{"compound": "Mg2HfNb3N6", "space_group": "C2/m", "method": "r²SCAN", "energy above hull [meV/atom]": 86, "cohesive energy [eV/atom]": 6.21, "states at Fermi level [per eV per atom]": 0.28, "unenhanced Sommerfeld coefficient [mJ/(mol K²)]": 8.0, "density [g/cm³]": 7.67, "formation energy with spin-orbit coupling [eV/atom]": -1.393}
{"compound": "Ca₅Rh", "space_group": "Pnma", "method": "r²SCAN", "energy above hull [meV/atom]": 0.0, "cohesive energy [eV/atom]": 2.86, "states at Fermi level [per eV per atom]": 0.65, "unenhanced Sommerfeld coefficient [mJ/(mol K²)]": 9.18, "density [g/cm³]": 2.44}
{"compound": "Sc₅RhAu₄", "space_group": "P4/mmm", "method": "PBEsol+DMFT", "electronic heat capacity coefficient γ [mJ/(mol K²)]": 16.35}
{"compound": "strontium magnesium molybdate (Sr2MgMoO6)", "space_group": "I4/m", "system": "element: Sr", "method": "r2SCAN+U, harmonic", "ratio of the lowest phonon gap's upper edge to its lower (1 if there is no gap) by r2SCAN+U": 1.02, "zero-point energy by r2SCAN+U [meV per atom]": 62.1, "vibrational entropy at 298 K by r2SCAN+U [J/(mol K)]": 216, "mean frequency of Sr's vibrations by r2SCAN+U [cm⁻¹]": 124, "mean force constant of Sr by r2SCAN+U [N/m]": 98, "root-mean-square displacement of Sr along one axis at 0 K by r2SCAN+U [Å]": 0.0422}
{"compound": "Ti₄NbGe₃", "space_group": "I4/mcm", "method": "r²SCAN", "energy above hull [meV/atom]": 40, "cohesive energy [eV/atom]": 5.28, "states at Fermi level [per eV per atom]": 0.67, "unenhanced Sommerfeld coefficient [mJ/(mol K²)]": 12.56, "density [g/cm³]": 6.47}
{"compound": "nickel disulfide (NiS2)", "space_group": "P3̄m1", "method": "PBEsol+DMFT", "electronic heat capacity coefficient γ [mJ/(mol K²)]": 3.459}
{"compound": "MgCuZn₂Se₄", "space_group": "I4̄2m", "system": "under uniaxial strain of +2% in the [100] direction", "method": "PBEsol+DMFT", "electronic heat capacity coefficient γ [mJ/(mol K²)]": 10.336}
{"compound": "YMgPt₂Zn₂", "space_group": "P3̄m1", "method": "r²SCAN", "energy above hull [meV/atom]": 7, "cohesive energy [eV/atom]": 4.21, "states at Fermi level [per eV per atom]": 0.35, "unenhanced Sommerfeld coefficient [mJ/(mol K²)]": 4.92, "density [g/cm³]": 9.80, "formation energy with spin-orbit coupling [eV/atom]": -0.830}
{"compound": "Ba₃Au₄", "space_group": "R3̄", "method": "r²SCAN", "energy above hull [meV/atom]": 24, "cohesive energy [eV/atom]": 3.61, "states at Fermi level [per eV per atom]": 0.62, "unenhanced Sommerfeld coefficient [mJ/(mol K²)]": 10.22, "density [g/cm³]": 9.27, "formation energy with spin-orbit coupling [eV/atom]": -0.750}
{"compound": "CsPt₂Sn", "space_group": "P6₃/mmc", "method": "r2SCAN, harmonic", "ratio of the lowest phonon gap's upper edge to its lower (1 if there is no gap) by r2SCAN": 1.14, "zero-point energy by r2SCAN [meV per atom]": 16.5, "vibrational entropy at 298 K by r2SCAN [J/(mol K)]": 206.0}
{"compound": "ZrPtPdZn", "space_group": "F4̄3m", "method": "PBEsol+DMFT", "electronic heat capacity coefficient γ [mJ/(mol K²)]": 5.792}
{"compound": "gallium (Ga)", "space_group": "Cmcm", "method": "r²SCAN", "energy above hull [meV/atom]": 81, "cohesive energy [eV/atom]": 2.76, "states at Fermi level [per eV per atom]": 0.31, "unenhanced Sommerfeld coefficient [mJ/(mol K²)]": 0.72, "density [g/cm³]": 6.39, "experiment": "Ga (Cmce): cohesive energy = 2.82 eV per atom (sublimation energy), Sommerfeld coefficient = 0.6 mJ/(mol K²); Ga (orthorhombic, Cmce): density = 5.907 g/cm³ (293 K)"}
{"compound": "CaY₂Zn₂", "space_group": "Cmcm", "method": "r²SCAN", "energy above hull [meV/atom]": 73, "cohesive energy [eV/atom]": 2.89, "states at Fermi level [per eV per atom]": 0.69, "unenhanced Sommerfeld coefficient [mJ/(mol K²)]": 8.10, "density [g/cm³]": 4.56}
{"compound": "YNi4Sn", "space_group": "Cmmm", "method": "PBEsol+DMFT", "electronic heat capacity coefficient γ [mJ/(mol K²)]": 15.948}
{"compound": "SrCa₃Ag₄", "space_group": "P4/mmm", "method": "r²SCAN", "energy above hull [meV/atom]": 45, "cohesive energy [eV/atom]": 2.70, "states at Fermi level [per eV per atom]": 0.78, "unenhanced Sommerfeld coefficient [mJ/(mol K²)]": 14.72, "density [g/cm³]": 5.07}
{"compound": "Ti2FeAs", "space_group": "P21/m", "method": "r²SCAN", "energy above hull [meV/atom]": 185, "cohesive energy [eV/atom]": 4.76, "states at Fermi level [per eV per atom]": 0.61, "unenhanced Sommerfeld coefficient [mJ/(mol K²)]": 5.72, "density [g/cm³]": 6.19}